When cobalt aluminum germanide (Co2AlGe) (P4/mmm) is calculated with optB88-vdW, the formation enthalpy is -0.3 eV/atom.
When a film with its surfaces parallel to the (100) planes of Lu-Au compound LuAu3 (thickness ~7 Å, Pd replacing the outermost Au atoms) is calculated with hybrid DFT (HSE06), the work function φ is 4.0 eV.
When Hg1 S1 Se2 Zn2 (Cmc21) is calculated with hybrid DFT (HSE06), the calculated band gap is 1.8 eV.
We ran DFT (r2SCAN) on the Y-Mg-Au compound Y2Mg3Au9 (C222) and found that its density of states at the Fermi energy including spin-orbit interaction is 0.41 per eV per atom.
When ZnO-SiO2-In2O3 glass (33.5 mol% SiO2 and 11.7 mol% In2O3, balance ZnO) is calculated with r2SCAN+rVV10 (remark: a learned potential made the glass), the harmonic lattice specific heat C_V at 100 K is 0.223 J/g·K, the harmonic lattice specific heat C_V at 150 K is 0.320 J/g·K, the harmonic lattice specific heat C_V at 200 K is 0.395 J/g·K, the harmonic lattice specific heat C_V at 250 K is 0.453 J/g·K, the harmonic lattice specific heat C_V at 300 K is 0.497 J/g·K and the harmonic lattice specific heat C_V at 400 K is 0.558 J/g·K.
We ran PBEsol+DMFT on technetium palladium oxide (TcPdO4) (P21/c) (biaxial ε_∥ = -1.5%, (001) plane) and found that its largest lasting magnetic moment of any d shell in the paramagnetic regime is 0.588 μ_B, its maximum equal-time d-shell moment is 1.801 μ_B and its quasi-particle mass in units of the bare band mass is 1.538.
When Na2Sr2USe6 (C2/m) is calculated with hybrid DFT (HSE06), the calculated lowest direct bandgap is 1.92 eV, the calculated electronic band gap E_g with SOC included is 1.64 eV and the calculated minimum direct band gap with spin-orbit coupling is 1.71 eV.
We ran r2SCAN+rVV10 on a vertical HfSSe/MoxW1−xSe2 (x = 0.5) heterostructure of monolayers and found that its interlayer binding energy is 15.66 meV/Å^2, its van der Waals gap is 3.526 Å and its interface dipole is 0.057 eV.
When barium calcium cobalt fluoride (BaCa2CoF8) (P2/m) is calculated with r2SCAN+U, the electric field gradient (EFG) V_zz at barium nuclei is -2.03 ×10²¹ V/m², the electric field gradient asymmetry η at the barium nucleus is 0.68, the Ba NQCC (absolute value) is 11.6 MHz, the highest Ba NQR frequency is 6.22 MHz, the electric field gradient (EFG) V_zz at calcium nuclei is 1.35 ×10²¹ V/m² and the electric field gradient asymmetry η at the calcium nucleus is 0.80.
When a neutral Ba vacancy in Ba2UCu2S5 (C2/m) (30-atom cell) is calculated with LDA+U (remark: doubtful: the moment doesn't fit the electron count, so bands are partly filled on this k-mesh), the total magnetic moment per cell is 4.304 μ_B and the largest atomic spin magnetic moment is 1.682 μ_B.
When Cl6 Gd4 Si1 (Pbam) is calculated with r2SCAN+rVV10, the net magnetic moment μ is 0.0 μ_B/atom.
We ran r2SCAN shifted to the HSE06 gap on SrSeO4 (P21/c) and found that its n (E ∥ b, λ = 589 nm) is 1.71, its index of refraction at 589 nm almost perpendicular to the ab-plane is 1.72 and its refractive index n at 8° from [100] (λ = 589 nm) is 1.76.
When the Fe-Pt-Ni-Cu compound FePtNiCu (I-4m2) is calculated with MACE-MPA-0 (machine-learned potential), the elastic stiffness c44 is 113.5 GPa, the VRH Poisson's ratio is 0.319, the polycrystalline P-wave velocity is 5.022 km/s, the transverse acoustic velocity v_T in polycrystalline form is 2.589 km/s and the θ_D from elastic constants is 369.1 K.
When W at infinite dilution in L10 iron palladium is calculated with DFT (r2SCAN) (remark: it replaces Fe; with a chemical potential of -0.02 eV for the replaced atom), the dissolution energy from the elemental solute is 0.85 eV.
We ran DFT (r2SCAN) on Nb3As2 (P4/m) and found that its Fermi-level DOS projected onto Nb 4d orbitals (per eV per Nb atom) is 0.81, its Fermi-level DOS projected onto As 4s orbitals (per eV per As atom) is 0.011 and its Fermi-level DOS projected onto As 4p orbitals (per eV per As atom) is 0.081.
When a (102)-oriented Ge1 In2 N4 Zn1 surface (I-42m) is calculated with DFT (r2SCAN), the E_surf is 1.7 J m-2.
When calcium platinum antimonide (CaPt5Sb2) (Immm) is calculated with DFT (r2SCAN), the optical dielectric constant (real part, 633 nm) is -4.1 and the absorptive part ε_2 of the complex permittivity for 633 nm light is 18.
We ran r2SCAN+rVV10 on bismuth aluminum selenide (BiAlSe) (P21/m) (T/K = 300) and found that its median velocity of phonons carrying heat along the best-conducting direction is 1.4 km/s and its median lifetime of heat-carrying phonons along the direction of highest thermal conductivity is 15 ps.
When In2AlGaN3As (Cm) is calculated with TPSS, the calculated band gap is 0.0 eV.
We ran DFT (r2SCAN) on WSb2O6 (P21) and found that its O 2p PDOS per atom integrated over occupied states is 4.9 and its oxygen 2p band centre (filled states only, valence band top at zero) is -3.29 eV.
When the Ni-Ga-Sn compound Ni2Ga2Sn (P-3m1) (biaxial ε_∥ = -1.5%, (0001) plane) is calculated with DFT (PBEsol), the lowest ω_opt(Γ) (< 0 if imaginary) is 106.5 cm-1.
We ran hybrid DFT (HSE06) on S3 Se2 Te1 Zn6 (P3m1) and found that its cell length a is 3.984 Å, its c-axis length is 19.61 Å, its density is 4.769 g/cm³, its average nearest-neighbor distance is 2.405 Å, its min. Zn–1NN distance is 2.354 Å and its maximum first-shell bond length around zinc is 2.657 Å.
When the V_F defect in barium gallium fluoride (BaGaF5) (P212121) (4a site (0.12, 0.65, 0.17), most favorable growth conditions for the defect) is calculated with r2SCAN with HSE06 band edges (remark: further charges may be stable), the E_f(q = +1, E_F = E_VBM) is -4.73 eV, the E_f(q = 0, E_F = E_VBM) is 1.87 eV and the E_f(q = -1, E_F = E_VBM) is 8.31 eV.
We ran DFT (r2SCAN) on Mo at infinite dilution in Zr-Be compound ZrBe2 (P6/mmm) (remark: it replaces Zr) and found that its dissolution energy at saturation is 0.86 eV and its solute relaxation volume is -11.6 Å³ per solute atom.
When Fr2RbBiH5F (I4mm) is calculated with PET-MAD-S 1.6 (machine-learned potential), the volume is 24 A^3/atom.
When CaCl2 (Pbcn) is calculated with r2SCAN+rVV10, the volume is 27 A^3/atom. Measurements on CaCl2 (Pnnm) find a volume of 28.09 Å³/atom (diffraction).
When Mg2VO3 (C2/m) is calculated with r2SCAN+U, the density is 4.28 g/cm³ and the energy above the convex hull of competing phases is 0 meV atom⁻¹.
We ran rev-vdW-DF2 on magnesium zinc mercury oxide (MgZnHgO3) (P2/m) (uniaxially strained by -2% along [001]) and found that its calculated smallest direct gap is 1.051 eV.
We ran DFT (PBEsol) on the Fe-Pd-Cu compound FePdCu2 (I-4m2) and found that its lowest ω_opt(Γ) (< 0 if imaginary) is 158.1 cm-1.
We ran r2SCAN+rVV10 on Sn2P2Se6 (Pc) and found that its average atomic basin volume of tin from Bader analysis is 24.6 Å3, its average atomic basin volume of phosphorus from Bader analysis is 14.7 Å3 and its average atomic basin volume of selenium from Bader analysis is 30.5 Å3.
When As2 In3 K1 Se2 (P-4m2) is calculated with PBE0, the calculated band gap is 1.7 eV.
We ran SevenNet-l3i5 (machine-learned potential) on indium gallium aluminum phosphide (In3Ga3AlP7) (R3m) and found that its K_0 is 61 GPa.